* tetragonal BiOBr (space group P4/nmm): GW (G0W0 from r²SCAN) theoretical band gap 3.54 eV; vs measured: band gap = 2.7 eV
* Ba2BiCoO6 (space group I4/mmm, no. 139): HSE06 theoretical band gap 1.34 eV
* phenakite (Be2O4Si): HSE06 theoretical band gap 7.92 eV; vs measured: band gap = 8.5 eV (single crystal, 300 K, estimate from VUV reflection and luminescence excitation spectra)
* Sc3InSe6 (space group C2/c): r²SCAN+rVV10 theoretical band gap 1.08 eV
* F6HgSr2 (space group Immm, no. 71): HSE06 theoretical band gap 5.04 eV
* AlInS3 (space group R32, no. 155): HSE06 theoretical band gap 2.48 eV
* LiMn3S4Se2 (space group P-3m1, no. 164): r²SCAN+rVV10 theoretical band gap 0.00 eV
* C4N8SiSr2 (space group I-42m, no. 121): r²SCANh theoretical band gap 5.16 eV
* Ni2TeY2 (space group P-6m2, no. 187), (0001) in-plane biaxial strain of +1%: HSE06 theoretical band gap 0.00 eV
* LiSr8Cu3(AsO4)7(SO4) (space group Pm): r²SCAN+U theoretical band gap 1.82 eV
* L12 Fe3Ga (space group Pm-3m, no. 221), (001) in-plane biaxial strain of +1%: vdW-DF2 theoretical band gap 0.00 eV
* ordered Mg0.25Cd0.5Hg0.25Se (space group I-42m, no. 121), (001) in-plane biaxial strain of -1.2%: HSE06 theoretical band gap 1.56 eV
* Pb2ZnO2I2 (space group C2/m): HSE06 theoretical band gap 3.13 eV
* K4Sb2Zn (space group R-3m, no. 166): SCAN0 theoretical band gap 2.25 eV
* Au2GaPdSc4 (space group R-3m, no. 166): LAK theoretical band gap 0.00 eV
* ordered In0.25Al0.75P (space group R3m, no. 160), lattice fixed to that of InAl3As4: TASK theoretical band gap 2.37 eV
* Ag2MgSSe3Si (space group Cm, no. 8): HSE06 theoretical band gap 1.91 eV
* Sb2Sr10Te7 (space group Cmcm, no. 63): HSE06 theoretical band gap 1.67 eV
* In6S3Se2Te (space group Cm, no. 8), sheet, 1 ML: LDA theoretical band gap 1.33 eV
* AgC2Li2O6 (space group P-1, no. 2): r2SCAN theoretical band gap 0.74 eV
* CaF6Mn(010) surface (space group C2/m, no. 12), thickness t = 5.7 Å: r²SCAN+rVV10 theoretical band gap 3.06 eV
* MoAlP (space group I4mm): HSE06 theoretical band gap 0.00 eV
* Se5Sn (space group P-1, no. 2), spin polarization neglected: r²SCAN+rVV10 theoretical band gap 0.71 eV
* MgHgTe2 (space group P-4m2): mBJ theoretical band gap 1.34 eV
* GaInPdRu (space group Pmmm, no. 47): HSE06 theoretical band gap 0.00 eV
* BaLaO6Ti2 (space group P4/mmm, no. 123): HSE06 theoretical band gap 0.00 eV
* Cs4NpBr7 (space group C2/m): HSE06 theoretical band gap 3.49 eV
* LaNaO6Zr2 (space group R3, no. 146): HSE06 theoretical band gap 5.57 eV
* BaCa14La (space group P4/mmm, no. 123): r2SCAN theoretical band gap 0.00 eV
* O7Sn2Ta2 (space group Fd-3m, no. 227): HSE06+D3 theoretical band gap 2.29 eV
* Ba2LiO6Pt (space group Fm-3m, no. 225): r2SCAN theoretical band gap 0.11 eV
* Ba2Sb2Zn (space group Cmc21, no. 36): HSE06 theoretical band gap 0.81 eV